DFT results

Crystal; Space group; Case; Theory; Volume per atom [A^3/atom]; experiment
Al₃.₇₅Fe₀.₂₅C₃; R3̄m, no. 166; substitutionally disordered alloy; r2SCAN; 11.5; -
Cs₂CaSn₂S₄; C2/m, no. 12; -; r2SCAN+rVV10; 30.6; -
bcc tantalum; -; -; PET-OMAD-S (machine-learned potential); 17.7; volume 18.01 Å³/atom (diffraction)
TiSbPoO₆; P312, no. 149; -; r2SCAN; 12.8; -
La₆PtBr₁₀; P1̄, no. 2; -; r2SCAN+rVV10; 33.0; -
In₄BP₄Bi; Imm2, no. 44; -; PBEsol; 24.1; -
PdSb2; Pnnm; -2.4% uniaxial strain along [010]; optB86b-vdW; 23.8; unstrained PdSb2 (Pa-3): volume 22.51 Å³/atom (diffraction)
Cu₂Zn₃Al; Fddd, no. 70; -; r2SCAN; 13.1; -
Ba2PtGaN; P21/m; -; r2SCAN+rVV10; 23.5; -
Pd₅Ag₂; C2/c, no. 15; -; PBEsol; 15.2; -
Ga2Se2S; Cm; -; LDA; 24.6; -
MnRuCu3As; P3m1; -; r2SCAN; 13.2; -
9R-ZnS; R3m; -; Stillinger-Weber (force field); 19.7; ZnS (P63mc): volume 19.81 Å³/atom (diffraction)
NaZnIn(SO₄)₃; R3c, no. 161; -; r2SCAN; 13.4; -
Cs₃NaIn₂Br₆; C2/m, no. 12; -; r2SCAN+rVV10; 38.8; -
Cu₃Au₂Si; Cm, no. 8; -; r2SCAN; 14.1; -
RuNb₂Cr₂N₅; Imm2, no. 44; -; PBEsol; 9.5; -
InSbTe2S; Cm; -; HSE06+D3(BJ); 27.8; -
Ga₂SbTeSe₃; Cm, no. 8; -; HSE06; 28.1; -
PtCu; Pm3̄m, no. 221; -; BEEF-vdW; 14.1; -
SrLaAgTe₃; Cmcm, no. 63; -; r2SCAN+rVV10; 32.7; -
VCrGaN; Pmma, no. 51; -; r2SCAN; 11.8; -
LaNi₂GaGe; P4/nmm, no. 129; -; r2SCAN; 17.2; -
CaPa₂Se₆; C2/m, no. 12; -; r2SCAN+rVV10; 32.8; -